DFT results

Calculations on La$_{2}$NiCu [P2$_{1}$/m] with r2SCAN yield a B$_{0}$ of 46 GPa.
Calculations on lutetium carbodiimide [P6$_{3}$22] with r2SCAN yield a B$_{0}$ of 86 GPa.
Calculations on C$_{13}$H$_{16}$Ru [P$\bar{1}$] with r2SCAN+rVV10 yield a B$_{0}$ of 13 GPa.
With r2SCAN, we obtain for PbGe$_{2}$O$_{6}$ [P$\bar{3}$1m] a B$_{0}$ of 189 GPa.
With r2SCAN+rVV10, we obtain for Ba$_{5}$SiSb$_{2}$ [Pnma] a B$_{0}$ of 27 GPa.
With r2SCAN, we obtain for Nb$_{2}$Co$_{3}$Cu [R$\bar{3}$m] a B$_{0}$ of 237 GPa.
With r2SCAN, we obtain for YIr$_{2}$B$_{2}$C [I4/mmm] a B$_{0}$ of 242 GPa.
Calculations on BaSr$_{4}$Fe$_{5}$O$_{15}$ [Cmmm] with r2SCAN+U yield a B$_{0}$ of 161 GPa.
With BEEF-vdW, we obtain for SnBiSe$_{3}$ [R$\bar{3}$] a B$_{0}$ of 14 GPa.
With r2SCAN, we obtain for Cu2ZnSiSe4 [I-4] a B$_{0}$ of 71 GPa.
With r2SCAN, we obtain for B-Ta2O5 [C2/c] a B$_{0}$ of 139 GPa.
With revPBE+D3, we obtain for rock-salt tin(II) telluride a B$_{0}$ of 48 GPa. In the lab, it shows a bulk modulus of 42 GPa (rock-salt).
With PBEsol, we obtain for Fe$_{5}$Si$_{3}$ [I4/mcm] a B$_{0}$ of 206 GPa. When Fe5Si3 (P63/mcm) is measured, the bulk modulus is 172 GPa (Synchrotron XRD to 96 GPa).
With PBEsol, we obtain for SnCSi$_{6}$ [Pmm2] a B$_{0}$ of 91 GPa.
With r2SCAN+rVV10, we obtain for NaCaCl$_{3}$ [R$\bar{3}$] a B$_{0}$ of 28 GPa.
With r2SCAN, we obtain for Y$_{6}$Rh$_{2}$In [Immm] a B$_{0}$ of 65 GPa.